DFT results

We ran r²SCAN+rVV10 on ThCH (P3̄m1, trigonal) and found that its volume per atom is 15.0 Å^3/atom.
We ran r²SCAN+rVV10 on LuWN₃ (R3c, rhombohedral) and found that its theoretical density is 11.15 g/cm³, its E_compound − E_competing phases is 14 meV per atom and its cohesive energy per atom is 6.68 eV atom⁻¹.
As measured, AlH3 (R-3c) has a bulk modulus of 45.3 GPa (powder, synchrotron X-ray diffraction in a diamond anvil cell to about 50 GPa). When alpha-AlH₃ (at a pressure of 4.5 GPa) is calculated with PBEsol, the incompressibility is 59 GPa.
When Cu₂AgSn (P6̄m2, hexagonal) is calculated with PBEsol, the ρλ along the c-axis is 7.705 10⁻¹⁶ Ω m².
When Cs₄C₅O₁₁(CO₃) (P1, triclinic) is calculated with r2SCAN, the net magnetic moment μ is 0.00 μB per atom.
When Cs₂CoO₃ (C2/m, monoclinic) is calculated with HSE06, the volume per atom is 22.4 Å^3/atom.
When double perovskite La₂MgZrO₆ is calculated with r2SCAN, the static dielectric constant is 27.7.
When a two-dimensional structure of GaSe (double layer, 180° relative rotation, Se facing a hollow of the other layer) is calculated with PBE+D3(BJ), the adhesion energy between the two layers is 0.296 J/m².
We ran PBE on LuCuSe₂ (P3m1, trigonal) and found that its net magnetic moment μ is 0.00 μB per atom.
When TiTaCN (P4/mmm, tetragonal) is calculated with PBEsol, the DOS within ~0.2 eV of EF is 0.358 states/eV per atom, the mean Fermi speed is 7.689 10⁵ m/s, the G_Hill is 216.4 GPa, the Young's modulus E in the Hill approximation is 530.0 GPa, the elastic tensor component C11 is 596.6 GPa and the elastic tensor component C12 is 234.8 GPa.
When NaGeNbO₅ (P2₁/c, monoclinic) is calculated with r²SCAN+rVV10, the lowest optical phonon frequency at Γ is 68 cm-1 and the top of the phonon spectrum at Γ with the LO–TO correction applied is 947 cm-1.
We ran r2SCAN on Na₂BaWO₅ (Imm2, orthorhombic) and found that its theoretical density is 5.79 g/cm³ and its cohesive energy per atom is 5.40 eV atom⁻¹.
We ran PBEsol+SOC on YCoGa5 (P4/mmm) (+4.5% biaxial strain in the (001) plane) and found that its DOS within ~0.2 eV of EF is 0.348 states/eV per atom.
We ran r2SCAN on AuCu3-type YPt₃ and found that its net magnetic moment μ is 0.00 μB per atom.
We ran optB88-vdW on a two-dimensional structure of Sb₂Se₃ (bilayer, parallel stacking, Se above subsurface Se) and found that its adhesion energy between the two layers is 0.380 J/m².
We ran LDA (VWN) on AlB2-type YB2 (P6/mmm) (-2.4% biaxial strain in the (0001) plane) and found that its DOS within ~0.2 eV of EF is 0.364 states/eV per atom and its mean Fermi speed is 5.810 10⁵ m/s.
Measurements on CaSiO3 (P-1) find a static permittivity of 6.2 (wollastonite). We ran r2SCAN on wollastonite (CaSiO3) (P-1) and found that its static dielectric constant is 7.0.
We ran r2SCAN on Li₂EuGeO₄ (I4̄2m, tetragonal) and found that its theoretical density is 5.39 g/cm³, its E_compound − E_competing phases is 27 meV per atom and its cohesive energy per atom is 4.98 eV atom⁻¹.
Experiment gives PtZn (P4/mmm) at ambient pressure a volume of 14.40 Å³/atom (diffraction). When L10 PtZn (at a pressure of 7.5 GPa) is calculated with PBEsol, the volume per atom is 13.5 Å^3/atom.
We ran PET-MAD-S 1.6 (machine-learned potential) on B2 ZrRu (biaxially strained by -3% in the (001) plane) (remark: without LO-TO splitting) and found that its top zone-centre optical mode is 192 cm-1.
When BiSb₂Te (P3̄m1, trigonal) is calculated with r2SCAN, the solar absorption efficiency of a flat surface is 27 %, the plasmonic figure of merit −ε′/ε″ at 350 nm is 2.71, the spectral reflectance at 350 nm is 82 %, the luminous transmittance in daylight (10 nm film) is 17 % and the difference in reflectivity between polarization directions at a wavelength of 350 nm is 10 points.
When Ru₂RhPt (P4mm, tetragonal) is calculated with PBEsol, the lowest optical phonon frequency at Γ (imaginary shown as negative) is 115.7 cm-1, the ab-plane electron-phonon resistivity at 300 K is 8.735 μΩ·cm, the phonon-limited resistivity along the c axis at 300 K is 13.93 μΩ·cm, the λ is 0.589 and the electron mean free path at 300 K is 5.540 nm.
As measured, LiI (Fm-3m) has a volume of 27.00 Å³/atom (diffraction). We ran PBEsol on wurtzite LiI and found that its volume per atom is 31.8 Å^3/atom.
When AgPdMoCl₆ (P2₁2₁2, orthorhombic) is calculated with r²SCAN+U+rVV10, the volume per atom is 22.4 Å^3/atom.